Simulation summary

With hybrid DFT (HSE06), we obtain for Bi1 Cl4 I1 (C2/c, monoclinic) a calculated E_gap of 3.16 eV.
With hybrid DFT (HSE06), we obtain for Ba1 Cl6 Li1 Y1 (P-31c, trigonal) a calculated E_gap of 6.66 eV.
With hybrid DFT (HSE06), we obtain for Ba4 O6 Ti1 (I4/mmm, tetragonal) a calculated E_gap of 3.18 eV.
With r²SCAN+rVV10, we obtain for Au1 Po1 Rb1 (Cmcm, orthorhombic) a calculated E_gap of 1.59 eV.
With DFT (PBEsol), we obtain for Li1 O6 Sc1 Si2 (001) (C2/c, monoclinic) (10.1 Å slab) a calculated E_gap of 2.83 eV.
With hybrid DFT (HSE06), we obtain for As2 Mn1 O2 Ra2 Zn2 (I4/mmm, tetragonal) a calculated E_gap of 0.00 eV.
With HLE16, we obtain for C4H4N6S2 (C2/c, monoclinic) a calculated E_gap of 3.60 eV.
Calculations on Sc7Ni2Te2 (Imm2) (+1.5% uniaxial strain along [100]) with PBEsol+DMFT yield a calculated E_gap of 0.00 eV.
With hybrid DFT (HSE06), we obtain for Ca1 Cs2 Ge1 I6 (P4/mmm, tetragonal) a calculated E_gap of 1.58 eV.
With hybrid DFT (HSE06), we obtain for Ta4MoSe10 (R3m) a calculated E_gap of 0.00 eV.
Calculations on Ni1 Ru1 (P4/nmm, tetragonal) with mBEEF yield a calculated E_gap of 0.00 eV.
With hybrid DFT (HSE06), we obtain for ordered In0.75Ga0.25N (Cm, monoclinic) a calculated E_gap of 1.01 eV.
With DFT (r2SCAN), we obtain for Au2 Ga9 Sr3 (Immm, orthorhombic) a calculated E_gap of 0.00 eV.
With DFT (r2SCAN), we obtain for Al3 Au4 Cu1 Sr2 (P-4m2, tetragonal) a calculated E_gap of 0.00 eV.
As measured, CuAlGeSe4 (tetragonal) has a band gap of 2.34 eV. Calculations on CuAlGeSe4 (I-4) with hybrid DFT (HSE06) yield a calculated E_gap of 2.02 eV.
With hybrid DFT (HSE06), we obtain for Ge1 Lu2 O5 (C2/c, monoclinic) a calculated E_gap of 5.55 eV.
In experiments on Ag1 S2 Sb1 (phase not stated), the band gap is 1.72 eV. Calculations on Ag1 S2 Sb1 (P4mm, tetragonal) with WC yield a calculated E_gap of 0.00 eV.
With hybrid DFT (HSE06), we obtain for Ac1 Ga1 O6 W1 (P312, trigonal) a calculated E_gap of 4.14 eV.
With r²SCAN+rVV10, we obtain for Ir1 Ni1 Sr2 (R3m, rhombohedral) a calculated E_gap of 0.00 eV.
Calculations on C7H16AgN3O4 (P-1, triclinic) with r²SCAN+rVV10 yield a calculated E_gap of 3.95 eV.
Calculations on Cd2 Mg1 Te6 Zn3 (Cm, monoclinic) (-2.25% (010) biaxial strain, out-of-plane dimension fixed) with GW (G0W0 from r²SCAN) yield a calculated E_gap of 2.20 eV.
Calculations on Bi1 K2 Mg2 Sb1 (P21/m, monoclinic) with DFT (PBEsol) yield a calculated E_gap of 0.82 eV.
Calculations on Nb1 Ta2 (Fd-3m, cubic) (same cell size and shape as ZrTa2) with hybrid DFT (HSE06) yield a calculated E_gap of 0.00 eV.
Experiment gives unstrained CuInSe2 (chalcopyrite, I-42d) a band gap of 1.04 eV (single crystal, 300 K, spectroscopic ellipsometry). Calculations on chalcopyrite CuInSe2 (I-42d, tetragonal) (+2.4% (110) biaxial strain, out-of-plane dimension fixed) with DFT (PBEsol) yield a calculated E_gap of 0.00 eV.
Calculations on C1 Si1 Ta2 (P63/mmc, hexagonal) with DFT (r2SCAN) yield a calculated E_gap of 0.00 eV.
Experimentally, BN (3-layer polytype, R3m) at ambient pressure has an optical gap of 5.95 eV (8 K, micro-photoluminescence). Calculations on r-BN (R3m) (at 4.5 GPa) with hybrid DFT (HSE06) yield a calculated E_gap of 5.17 eV.
Calculations on As7 S8 Si8 W1 (P1, triclinic) with r²SCAN+rVV10 yield a calculated E_gap of 1.04 eV.
Calculations on Au4 Ba1 La1 (100) (I-4m2, tetragonal) (8.4 Å slab) with hybrid DFT (HSE06) yield a calculated E_gap of 0.00 eV.
Calculations on As1 Se2 Te1 (P1, triclinic) with hybrid DFT (HSE06) yield a calculated E_gap of 1.39 eV.
Calculations on ordered Sc0.75Al0.25N (I4/mmm, tetragonal) ((001) biaxial strain, ε = -1%) with hybrid DFT (HSE06) yield a calculated E_gap of 1.40 eV.
When unstrained WS2 (3R, R3m) is measured, the optical gap is 2.07 eV. Calculations on 3R-WS2 (R3m) (-0.5% uniaxial strain along [11-20]) with r²SCAN0 yield a calculated E_gap of 2.33 eV.
With DFT (r2SCAN), we obtain for In1 La6 Zn2 (Immm, orthorhombic) a calculated E_gap of 0.00 eV.